Formula  Space group  Case  Theory  Remark  Result  observed
(103) EuCo2As2 surface  I4/mmm, No. 139  terminated by Co over As  r2SCAN meta-GGA  -  local magnetic moment of the topmost Co atoms 1.81 μ_B; local magnetic moment of the topmost Eu atoms 6.77 μ_B  -
Ge2SiO6  C2/c  Al on Ge's site  r2SCAN with HSE06 band edges  further charges may be stable  ZPL energy for electron capture by the 0 charge state 3.51 eV; lattice reorganization energy λ (e⁻ capture, initial q = 0) 1.37 eV; mean phonon energy Eph for capture of an electron by the 0 charge state 83 meV; Huang–Rhys factor (lower bound) for electron capture in the 0 charge state 16.5; classical electron capture barrier for charge state 0 0.84 eV; Eem (radiative e⁻ capture, initial charge 0) 2.14 eV  -
(0001) LaFeN2 surface  P3121, No. 152  terminated by a half layer of La over N, from the bulk band edges  HSE06 hybrid DFT  -  valence band maximum below the vacuum level 4.03 eV  -
K3TmSb2O6  P-3m1, No. 164  -  r2SCAN meta-GGA  -  Vzz(Sb) -31.7 ×10²¹ V/m²; Sb-site field-gradient asymmetry parameter 0.00; Sb quadrupolar coupling constant CQ (absolute value) 417 MHz; highest Sb NQR frequency 125 MHz; Vzz(O) 7.65 ×10²¹ V/m²; O-site field-gradient asymmetry parameter 0.16  -
YPt2Ga2  I4/mmm, No. 139  -  r2SCAN meta-GGA  -  R(450 nm) 35 %; R(550 nm) 62 %; R(633 nm) 72 %; R(650 nm) 73 %  -
Al4GeO4  Cmc21, No. 36  -  SevenNet-l3i5 (machine-learned potential)  -  bulk modulus B 89 GPa  -
Zr6OsCl15  Im-3m  -  r2SCAN meta-GGA  -  θCW 30 K  -
Cs3HBr2  P-3m1, No. 164  -  r2SCAN+rVV10  -  electron mass m* in the basal (ab) plane 0.49 m_e; electron effective mass along c 0.56 m_e  -
SbB4N5  I-4  -  GGA-PBEsol  doubtful: the cell is unstable against strain in DFT  elastic stiffness constant C11 -491.1 GPa; elastic stiffness constant C12 1116 GPa; elastic stiffness constant C13 189.5 GPa; elastic stiffness constant C33 461.8 GPa; elastic stiffness constant C44 34.74 GPa  -
HfPt  P4/nmm  -  SOGGA  -  enthalpy of formation -0.87 eV atom⁻¹  HfPt (Cmcm): formation enthalpy -226 kJ/mol (experimental value quoted from Gachon et al.)
Y3SbO7  P-1, No. 2  -  r2SCAN meta-GGA  -  formation energy relative to the convex hull 0.0 meV/atom; cohesive energy of the solid 6.41 eV atom⁻¹; volumetric mass density 5.70 g/cc; SOC-corrected formation energy -3.239 eV atom⁻¹  -
Ni8IrS8  Fm-3m, No. 225  -  r2SCAN meta-GGA  -  logarithmic volume derivative of the magnetic moment 1.13; bulk modulus (K) 138 GPa  -
ZrTaAg  P4/nmm  -  SCAN  -  near-Fermi-level density of states (DOS, window half-width ≈ 0.2 eV) 0.820 states/eV per atom  -
ordered Mg0.2Zn0.8Se0.6Te0.4  R3m, No. 160  +2% equibiaxial strain in (0001)  PET-OMat-S (machine-learned potential)  -  minimum optical phonon frequency ω_min at the Γ point (imaginary modes negative) 31.91 cm^-1  -
Cs2PuI2Br4  C2/m, No. 12  -  r2SCAN+U  -  atomic volume 42.3 Å^3/atom  -
Ca2MnIr4Ga3  P-4m2  -  r2SCAN meta-GGA  -  free-carrier plasma frequency 2.40 eV; rms band velocity at the Fermi level 3.55 ×10⁵ m/s; bulk resistivity × electron mean free path 34.0 ×10⁻¹⁶ Ω m²; ωp,min 1.62 eV; largest principal plasma frequency 2.70 eV; ρλ along the most favorable axis 27.4 ×10⁻¹⁶ Ω m²  -